r2SCAN+SOC gives YZr3 [P-6m2] a volume per atom of 25.4 Å3/atom.

r2SCAN meta-GGA gives Rb2BaCr2O8 [R-3m] a volume per atom of 16.6 Å3/atom.

r2SCAN+rVV10 predicts that uranium trioxide [Cmcm] has a volume per atom of 14.3 Å3/atom. Measurements on UO3 (Pm-3m) find a volume of 17.82 Å³/atom (diffraction).

DFT (PBEsol) gives Fe5Co3NiPd [Cm] a volume per atom of 11.5 Å3/atom.

r2SCAN meta-GGA gives HfZnGe [P4/nmm] a volume per atom of 16.8 Å3/atom.

rev-vdW-DF2 gives triniobium octabromide [R-3m] a volume per atom of 25.6 Å3/atom. When Nb3Br8 (R-3m) is measured, the volume is 25.64 Å³/atom (diffraction).

r2SCAN meta-GGA predicts that CaLaPt [Amm2] has a volume per atom of 31.4 Å3/atom.

r2SCAN meta-GGA gives TiCrAs [P-62m] a volume per atom of 14.9 Å3/atom.